We ran MS2 on scheelite-type strontium molybdate (remark: without LO-TO splitting) and found that its top zone-centre optical mode is 896 1/cm. As measured, it has a highest zone-centre phonon of 888 cm⁻¹ (spontaneous Raman). When the (001) face of Fe2O5Te (P21/c) (O-terminated, with O and Fe beneath, from the bulk band edges) is calculated with r²SCAN+U, the surface ionization potential is 7.2 eV. We ran PET-MAD-S 1.6+D3(BJ) (machine-learned potential) on Br6Fr2InTl (Fm-3m) and found that its B0 is 21 GPa. We ran DFT (r2SCAN) on Mn2ScSi2Y (P4mm) and found that its N_4d(EF) of Y in states/(eV·Y atom) is 0.57, its N_3d(EF) of Sc in states/(eV·Sc atom) is 0.67, its N_3d(EF) of Mn in states/(eV·Mn atom) is 0.69 and its N_3p(EF) of Si in states/(eV·Si atom) is 0.13. We ran SCAN+rVV10 on aluminum niobate (I-4m2) (remark: doubtful) and found that its electron effective mass m* is 0.57 m_e. When Nb vacancy in Rb2AgNbS4 (Fddd) (in the growth that favours it most) is calculated with r²SCAN+rVV10 with HSE06 band edges (remark: further charges may be stable), the formation energy at the VBM for charge state +2 is 0.60 eV, the formation energy at the VBM for charge state +1 is -0.04 eV, the formation energy at the VBM for charge state 0 is 1.60 eV, the formation energy at the VBM for charge state -1 is 3.53 eV and the formation energy at the VBM for charge state -3 is 10.02 eV. When RbCoH4 (C2/m) is calculated with DFT (r2SCAN), the hull distance is 94 meV/atom, the E_coh per atom is 2.55 eV per atom and the crystal density is 3.35 g/cm^3. We ran r²SCAN+rVV10 on P-62m Pt2Ge(10-10) on P4/mmm FePd(100) and found that its ideal work of separation (W_sep) is 3.74 J/m2, its closest atomic contact across the interface is 2.52 Å and its work function difference (Pt2Ge minus FePd) is 1.12 eV. We ran DFT (r2SCAN) on brannerite-type zinc metavanadate (C2/m) and found that its hull distance is 5 meV/atom, its E_coh per atom is 5.43 eV per atom and its crystal density is 4.36 g/cm^3. In experiments on ZnV2O6 (C2), the density is 4.38 g/cm³ (single crystal, X-ray density). When Cl6Ga2Zr (P21/c) is calculated with r²SCAN+rVV10, the DOS effective mass md* of the conduction band is 2.5 m_e, the effective density of states at the conduction band edge at room temperature is 1e+20 cm^-3, the CB1–CB2 separation is 0.07 eV, the valence-band hole effective mass is 1.9 m_e, the mdh* is 3.7 m_e and the VB effective density of states at room temperature is 1.8e+20 cm^-3. When Ti3WIr2 (Cmmm) is calculated with DFT (r2SCAN), the electric field gradient Vzz at W is -26.6 ×10²¹ V/m². We ran r²SCAN+rVV10 on P63/mmc CrSb(10-10) on P63mc BeO(10-10) and found that its closest atomic contact across the interface is 2.88 Å and its interface dipole barrier is -0.25 eV. We ran r²SCAN + SOC on electrons in MgSc2HfN4 (P2/m) (remark: The undoped crystal's own electrons and holes change the coefficient by 10 μV/K or more up to 10¹⁸ per cm³ at 300 K, up to 10¹⁹ at 600 K and up to 10²⁰ at 900 K, and the second set's often at heavier doping and lower temperature too. Those values hang on the gap, and on giving electrons and holes the same relaxation time. r2SCAN usually makes a gap too narrow. HSE06 gives these bands a gap of 0.72 eV) and found that its S at carrier concentration 1e+18 cm⁻³ and T = 300 K is -284 uV/K, its S at carrier concentration 1e+19 cm⁻³ and T = 300 K is -195 uV/K and its S at carrier concentration 1e+20 cm⁻³ and T = 300 K is -64 uV/K. When K2PbO3 (P63/mcm) is calculated with DFT (r2SCAN), the B0 is 69 GPa. We ran hybrid DFT (HSE06) on Cu3LiS2 (Ibam) and found that its calculated lowest direct bandgap is 2.15 eV and its calculated band gap with SOC is 2.14 eV. When BaH6Hf (P2/c) is calculated with DFT (r2SCAN), the electric field gradient Vzz at Ba is -13.5 ×10²¹ V/m², the EFG asymmetry parameter η at the Ba site is 0.61, the magnitude of e²qQ/h at the Ba site is 77.2 MHz, the Ba NQR frequency ν_NQR (highest line) is 41.0 MHz, the electric field gradient Vzz at Hf is 27.1 ×10²¹ V/m² and the EFG asymmetry parameter η at the Hf site is 0.46. When Ba3CaSr (Cmcm) is calculated with DFT (r2SCAN), the E_coh per atom is 1.97 eV per atom and the crystal density is 3.05 g/cm^3. We ran hybrid DFT (HSE06) on CoGe4InY4 (C2/m) and found that its calculated E_gap is 0.0 eV. When Al3Ga2 (R-3m) is calculated with DFT (r2SCAN), the ε″ (interband, 0.5 eV) is 138, the ε″ (interband, 0.75 eV) is 92, the ε″ (interband, 1 eV) is 39, the ε″ (interband, 1.25 eV) is 44, the ε″ (interband, 1.5 eV) is 48 and the ε″ (interband, 2 eV) is 19. We ran PBEsol+D3(BJ) on Al substituting for Si in Sn3Ge8Si (P3m1) (1 in 4) (remark: doubtful: it includes the strain energy of another functional's geometry) and found that its substitution energy is 0.0 eV. We ran r²SCAN+rVV10 with HSE06 band edges on a Ca(Na) center in Mg2Na14Te9 (P-3) (at (0.02, 0.35, 0.09), Wyckoff 6g, synthesis conditions most conducive to this defect) and found that its midgap formation energy is 0.14 eV. We ran DFT (r2SCAN) on CuFe2Rh (P4/mmm) and found that its V/N is 13 A^3/atom. We ran hybrid DFT (HSE06) on conduction electrons in rock-salt samarium bismuthide and found that its max. power factor/τ (T = 300 K) is 0.98 ×10¹⁰ W/(m K² s), its max. power factor/τ (T = 600 K) is 3.8 ×10¹⁰ W/(m K² s) and its max. power factor/τ (T = 900 K) is 8.4 ×10¹⁰ W/(m K² s). We ran DFT (r2SCAN) on AgCa2F6 (P-1) and found that its C45 is 5.4 GPa, its C46 is -1.6 GPa and its C56 is 0.4 GPa.